orthorhombic barium trisulfide (No. 41), -1.2% [010] uniaxial strain; DD-PBE0+SOC; calculated direct band gap: 2.652 eV [lab value: BaS3 (P-421m): optical gap 2.6 eV (give or take 0.1, at room temperature, from a Tauc plot of transmittance, on a polycrystalline film)]
layered lithium cobalt oxide, +1.2% [1-100] uniaxial strain; HSE06; calculated direct band gap: 4.308 eV
trigonal SnPt2S3Se3 (No. 156), -1.6% (0001) biaxial strain; HSE06+D3; calculated direct band gap: 1.667 eV; directionally averaged hole effective mass (harmonic mean): 0.697 mₑ; total energy per atom referenced to zero strain: 6.914 meV/atom; ⟨σ∥⟩ (tension positive): -3.219 GPa
monoclinic Na2Li2SnO4 (No. 12); HSE06; calculated direct band gap: 3.854 eV
tetragonal Si2CGe (No. 122), -0.75% (001) biaxial strain; r²SCAN0; calculated direct band gap: 2.059 eV
monoclinic BaCF (No. 12), (001) in-plane biaxial strain of +2.4%, no out-of-plane cell relaxation; r2SCAN; calculated direct band gap: 3.781 eV
cubic cesium hexachloroniobate(V) (No. 216); PBEsol; calculated direct band gap: 2.267 eV
rhombohedral Cs2K2CdP2(11-20) (No. 166), 11.5 Å slab; r2SCAN; calculated direct band gap: 0.848 eV
monoclinic GaGe3C3N (No. 6), in the GaSi3C3N lattice; B3PW91; calculated direct band gap: 4.430 eV
orthorhombic C5H3I2N (No. 42), P = 1 GPa; HSE06+D3; calculated direct band gap: 4.386 eV; directionally averaged hole effective mass (harmonic mean): 0.911 mₑ
triclinic ZnGa2S2TeSe (No. 1); DD-RSH-CAM; calculated direct band gap: 2.688 eV; median optical excitation energy: 6.322 eV
orthorhombic GaAlTe3 (No. 36); HSE06+D3(BJ); calculated direct band gap: 1.473 eV; median optical excitation energy: 4.635 eV
monoclinic CaScAuSe3 (No. 11); HSE06; calculated direct band gap: 0.190 eV
trigonal PbBe7S5Se3 (No. 156); HSE06; calculated direct band gap: 1.055 eV
triclinic PdS2Br6 (No. 2); HSEsol; calculated direct band gap: 2.273 eV
rhombohedral ordered MgS0.5Se0.5 (No. 166), -3% (0001) biaxial strain; PBEsol+D3+SOC; calculated direct band gap: 2.584 eV
monoclinic Cd2Ge2AsP3 (No. 5), under uniaxial strain of +2% in the [100] direction, other dimensions fixed; DD-r²SCANH; calculated direct band gap: 1.188 eV
rhombohedral LiSnBr3(11-20) (No. 161), 7.2 Å slab; GW (G0W0 from r²SCAN); calculated direct band gap: 5.396 eV
rhombohedral LiMgH3 (No. 161), +1.5% [11-20]/[1-100] shear strain; r2SCAN; calculated direct band gap: 4.967 eV
monoclinic KLiMgO2 (No. 12); SCAN+rVV10; calculated direct band gap: 4.194 eV
Li2Be2PSb (P4mm), on the lattice of Li2Be2PAs; HSEsol; calculated direct band gap: 1.460 eV
Sc3InGa2Al4N10 (C2); HSE06; calculated direct band gap: 3.792 eV
monoclinic La2ScAlO6 (No. 12); PBEsol0; calculated direct band gap: 6.245 eV
monoclinic Ag2HgCl2Br2 (No. 5), +1.12% [001]/[010] shear strain; SCAN; calculated direct band gap: 1.480 eV
rhombohedral InScO3 (No. 161); DD-r²SCANH; calculated direct band gap: 5.165 eV
orthorhombic Li5NBr2 (No. 71); LDA; calculated direct band gap: 2.360 eV
ramsdellite TiO2 (Pnma), +1.5% uniaxial strain along [010]; HSE06; calculated direct band gap: 4.224 eV; directionally averaged hole effective mass (harmonic mean): 1.566 mₑ; total energy per atom referenced to zero strain: 2.799 meV/atom; uniaxial normal stress (compression negative): 5.208 GPa [lab value: unstrained TiO2 (anatase, I41/amd): smallest direct gap 3.5 eV, hole mass 0.8 m_e]
cubic neon (No. 225); mBEEF; calculated direct band gap: 12.25 eV [lab value: Ne (Fm-3m): band gap 21.58 eV (at an unstated temperature, by optical transmission, on a film)]
rhombohedral Te2Se (No. 160), (0001) in-plane biaxial strain of -3%, no out-of-plane cell relaxation; EV93; calculated direct band gap: 0.847 eV
monoclinic Be2Cd2ZnHgS6 (No. 8), +0.75% [100]/[010] shear strain; GW (G0W0 from r²SCAN); calculated direct band gap: 2.507 eV
tetragonal K2MgGeO4 (No. 82); r²SCAN+D3(BJ); calculated direct band gap: 4.465 eV
trigonal In2GaAlN4 (No. 156), in the Sc2GaAlN4 lattice; HSE12s; calculated direct band gap: 1.919 eV